Computed values

* Al4 La1 Ti5 (space group #123), fixed LaSc5Al4 cell: PBEsol+DMFT Sommerfeld coefficient γ 65.38 mJ/(mol K²)
* O3 Y1 Zr1 (space group #5): r2SCAN phonon contribution to the entropy (T = 50 K) 4.5 J/(mol K), phonon contribution to the entropy (T = 100 K) 21.5 J/(mol K), phonon contribution to the entropy (T = 200 K) 63.0 J/(mol K), phonon contribution to the entropy (T = 298 K) 99.5 J/(mol K), phonon contribution to the entropy (T = 600 K) 176.5 J/(mol K), phonon contribution to the entropy (T = 1000 K) 238.0 J/(mol K)
* Ni3 Pt2 (space group #139): PBEsol+DMFT Sommerfeld coefficient γ 48.860 mJ/(mol K²)
* Ga1 Ni5 Se2 (space group #139), two-dimensional structure, layer number N = 1: PBEsol+DMFT Sommerfeld coefficient γ 12.080 mJ/(mol K²)
* Co1 Nd1 Si1 (space group #129): r2SCAN energy above hull (E_hull) 0.0 meV per atom, total DOS at the Fermi energy 0.32 per eV per atom, bare electronic specific heat coefficient γ 2.28 mJ/(mol K²), density 6.72 g/cm^3, total magnetic moment μ_tot excluding 4f electrons 0.00 μB per formula unit
* Nb5 Ru1 (space group #65): r2SCAN energy above hull (E_hull) 4 meV per atom, cohesion energy 6.58 eV atom⁻¹, total DOS at the Fermi energy 0.73 per eV per atom, bare electronic specific heat coefficient γ 10.26 mJ/(mol K²), density 9.13 g/cm^3
* Ca1 O1 Ru2 S5 (space group #8), uniaxial strain ∥ [100]: -1%: PBEsol+DMFT Sommerfeld coefficient γ 10.476 mJ/(mol K²)
* BaNiS3 (space group P63/mmc): PBEsol+DMFT Sommerfeld coefficient γ 2.855 mJ/(mol K²)
* Ba5 Cl1 O15 Re3 (space group #185): r2SCAN constant-volume heat capacity at 50 K 151 J/(mol K), constant-volume heat capacity at 100 K 271 J/(mol K), constant-volume heat capacity at 200 K 398 J/(mol K), constant-volume heat capacity at 298 K 468 J/(mol K), constant-volume heat capacity at 600 K 554 J/(mol K), constant-volume heat capacity at 1000 K 581 J/(mol K)
* Al3 Ca1 Pt2 (space group #12): r2SCAN energy above hull (E_hull) 37 meV per atom, cohesion energy 5.04 eV atom⁻¹, total DOS at the Fermi energy 0.34 per eV per atom, bare electronic specific heat coefficient γ 4.80 mJ/(mol K²), density 7.76 g/cm^3, E_form (SOC) -0.984 eV atom⁻¹
* indium monobismuthide (InBi) (space group #129): r²SCAN+rVV10 equilibrium volume at room temperature 30.85 Å³ per atom, density at room temperature 8.72 g/cm^3, bulk modulus K_0 in the static approximation 33 GPa, K(T = 0 K) 33 GPa, K(T = 300 K) 31 GPa, heat capacity at constant pressure (T = 300 K) 50.2 J/(mol K); vs measured: volume 29.88 Å³/atom (diffraction)
* Cu3 Sr2 Zn1 (space group #69): r2SCAN energy above hull (E_hull) 52 meV per atom, cohesion energy 2.87 eV atom⁻¹, total DOS at the Fermi energy 0.51 per eV per atom, bare electronic specific heat coefficient γ 7.14 mJ/(mol K²), density 5.22 g/cm^3
* Ge1 Ni1 Yb1 (space group #62): r2SCAN energy above hull (E_hull) 0.0 meV per atom, cohesion energy 4.22 eV atom⁻¹, total DOS at the Fermi energy 1.08 per eV per atom, bare electronic specific heat coefficient γ 7.65 mJ/(mol K²), density 9.81 g/cm^3, E_form (SOC) -0.726 eV atom⁻¹
* NiHfAs2 (space group P4/nmm), (100) surface, 5.7 Å film: PBEsol+DMFT Sommerfeld coefficient γ 5.108 mJ/(mol K²)
* Fr2NaCmBr6 (space group #225): r²SCAN+rVV10 phonon contribution to the entropy (T = 50 K) 1.91 k_B per atom, phonon contribution to the entropy (T = 100 K) 3.51 k_B per atom, phonon contribution to the entropy (T = 200 K) 5.42 k_B per atom, phonon contribution to the entropy (T = 298 K) 6.59 k_B per atom, phonon contribution to the entropy (T = 600 K) 8.66 k_B per atom, phonon contribution to the entropy (T = 1000 K) 10.19 k_B per atom
* Ba2 Eu1 O6 Ta1 (space group #148): r2SCAN phonon contribution to the entropy (T = 50 K) 30 J/(mol K), phonon contribution to the entropy (T = 100 K) 92 J/(mol K), phonon contribution to the entropy (T = 200 K) 198 J/(mol K), phonon contribution to the entropy (T = 298 K) 276 J/(mol K), phonon contribution to the entropy (T = 600 K) 435 J/(mol K), phonon contribution to the entropy (T = 1000 K) 558 J/(mol K)
* Sr2Mg17 (space group P63/mmc): r2SCAN phonon contribution to the entropy (T = 50 K) 53 J/(mol K), phonon contribution to the entropy (T = 100 K) 200 J/(mol K), phonon contribution to the entropy (T = 200 K) 452 J/(mol K), phonon contribution to the entropy (T = 298 K) 625 J/(mol K), phonon contribution to the entropy (T = 600 K) 946 J/(mol K), phonon contribution to the entropy (T = 1000 K) 1186 J/(mol K)
* CaAgBi2 (space group P4/nmm): r²SCAN+rVV10 energy above hull (E_hull) 43 meV per atom, cohesion energy 3.06 eV atom⁻¹, total DOS at the Fermi energy 0.44 per eV per atom, bare electronic specific heat coefficient γ 4.16 mJ/(mol K²), density 8.80 g/cm^3, E_form (SOC) -0.456 eV atom⁻¹
* NiAs-type scandium monotelluride (ScTe) (space group #194): r2SCAN S at 298.15 K 75.16 J/(mol K)
* Ru5 Ta6 V1 (space group #65): r2SCAN energy above hull (E_hull) 25 meV per atom, cohesion energy 7.38 eV atom⁻¹, total DOS at the Fermi energy 0.66 per eV per atom, bare electronic specific heat coefficient γ 18.7 mJ/(mol K²), density 14.56 g/cm^3, E_form (SOC) -0.397 eV atom⁻¹
* La2IrAg (space group P21/m): r2SCAN energy above hull (E_hull) 0.0 meV per atom, cohesion energy 5.08 eV atom⁻¹, total DOS at the Fermi energy 0.66 per eV per atom, bare electronic specific heat coefficient γ 6.20 mJ/(mol K²), density 8.91 g/cm^3, E_form (SOC) -0.600 eV atom⁻¹
* Ru11 Si5 (space group #221), fixed Fe11Si5 cell: PBEsol+DMFT Sommerfeld coefficient γ 37.30 mJ/(mol K²)
* NdAu3Al7 (space group R-3c): r2SCAN (remark: 4f levels left out) energy above hull (E_hull) 14 meV per atom, total DOS at the Fermi energy 0.18 per eV per atom, bare electronic specific heat coefficient γ 4.6 mJ/(mol K²), density 7.66 g/cm^3, E_form (SOC) -0.570 eV atom⁻¹
* C3 Mo1 Zr2 (space group #156): PBEsol+DMFT Sommerfeld coefficient γ 10.896 mJ/(mol K²)
* Ni10 Sc1 Zr1 (space group #47): r2SCAN energy above hull (E_hull) 22 meV per atom, cohesion energy 4.95 eV atom⁻¹, total DOS at the Fermi energy 0.72 per eV per atom, bare electronic specific heat coefficient γ 20.3 mJ/(mol K²), density 8.01 g/cm^3
* Hg4 Ni1 Rh1 (space group #139): PBEsol+DMFT Sommerfeld coefficient γ 6.612 mJ/(mol K²)
* In1 Zn1 (space group #221): r2SCAN energy above hull (E_hull) 181 meV per atom, cohesion energy 1.76 eV atom⁻¹, total DOS at the Fermi energy 0.37 per eV per atom, bare electronic specific heat coefficient γ 1.76 mJ/(mol K²), density 7.23 g/cm^3
* Ag1 O3 Ra2 (space group #71): r2SCAN energy above hull (E_hull) 0.0 meV per atom, cohesion energy 4.29 eV atom⁻¹, total DOS at the Fermi energy 0.10 per eV per atom, bare electronic specific heat coefficient γ 1.44 mJ/(mol K²), density 8.58 g/cm^3, E_form (SOC) -1.905 eV atom⁻¹
* Ag4 Ba2 Ge1 Sb3 (space group #115): r²SCAN+rVV10 energy above hull (E_hull) 47 meV per atom, cohesion energy 3.48 eV atom⁻¹, total DOS at the Fermi energy 0.34 per eV per atom, bare electronic specific heat coefficient γ 8.0 mJ/(mol K²), density 7.36 g/cm^3, E_form (SOC) -0.524 eV atom⁻¹
* B3 K2 O8 Sb1 (space group #14): r2SCAN phonon contribution to the entropy (T = 50 K) 18 J/(mol K), phonon contribution to the entropy (T = 100 K) 63 J/(mol K), phonon contribution to the entropy (T = 200 K) 153 J/(mol K), phonon contribution to the entropy (T = 298 K) 230 J/(mol K), phonon contribution to the entropy (T = 600 K) 412 J/(mol K), phonon contribution to the entropy (T = 1000 K) 571 J/(mol K)
* Mo1 N3 V2 (space group #155): r2SCAN average linear thermal expansion coefficient at room temperature 4.812 ×10⁻⁶ K⁻¹, thermodynamic Grüneisen parameter γ_th at room temperature 1.622, isobaric heat capacity at room temperature 105.78 J/(mol K), S at 298.15 K 74.70 J/(mol K)
* Al1 N2 Sc1 (space group #164): r2SCAN wavenumber of the lowest-lying optical phonon at the Brillouin zone centre (negative if imaginary) 128.2 cm^-1, average linear thermal expansion coefficient at room temperature 8.069 ×10⁻⁶ K⁻¹, thermodynamic Grüneisen parameter γ_th at room temperature 1.906, isobaric heat capacity at room temperature 72.32 J/(mol K), S at 298.15 K 56.60 J/(mol K)